formula & space group & system & method & result & expt. \\
\hline
PbFCl-type BaFCl & - & pressure: 3 GPa & DFT (PBEsol) & atomic volume 21.5 A^3/atom & BaFCl (P4/nmm) at ambient pressure: volume = 23.56 Å³/atom (diffraction) \\
Sc$_3$Se$_8$ & R-3 & - & DFT (r2SCAN) & atomic volume 25.1 A^3/atom & - \\
Sn$_2$GaBr$_5$ & P-1 & gap: HSE06, wavelength: 589, thickness: 500 & r2SCAN with independent particles and HSE06's gap, at long wavelengths & static refractive index in the independent-particle approximation 2.30; static birefringence Δn (IPA) 0.067 & - \\
B19 IrW & - & - & DFT (PBEsol) & atomic volume 14.7 A^3/atom & volume = 14.78 Å³/atom (diffraction) \\
B2 AlRu & Pm-3m & - & DFT (PBE) & bulk modulus K 205 GPa & bulk modulus = 208 GPa (polycrystal, experimental column of Table 8) \\
HfSn2 & P6222 & - & DFT (r2SCAN) & crystal density 10.34 g cm⁻³; formation energy with respect to competing phases -2 meV per atom; E$_{coh}$ 4.56 eV atom⁻¹; DOS at E$_F$ 0.38 per eV per atom & - \\
PdCa$_2$H$_4$ & I4/mmm & temperature: 600, bands: hse06, doping: 20 & Boltzmann transport at a constant relaxation time (r2SCAN's bands fitted to HSE06's, with spin-orbit coupling) & thermopower at 600 K for electron doping of 10²⁰ cm⁻³ within the constant scattering time approximation -228 uV/K; conductivity effective mass at an electron concentration of 10²⁰ cm⁻³ and 600 K 0.29 m_e; Fermi surface complexity factor at 600 K for an electron concentration of 10²⁰ cm⁻³ 9.9; n-type PF_max (600 K, τ = 10 fs) 56.3 μW/(cm K²); maximum n-type power factor along the best axis at 600 K (τ = 10 fs) 84.3 μW/(cm K²); thermoelectric power factor (PF) anisotropy ratio, best/worst axis, with electron doping optimized for the best axis (T = 600 K) 196.8 & - \\
WMoN & I-4m2 & on the lattice of TiMoN & DFT (PBEsol) & avg. NN distance r$_{NN}$ 2.085 Å; average distance from the W site to its 3 nearest neighbors 2.091 Å & - \\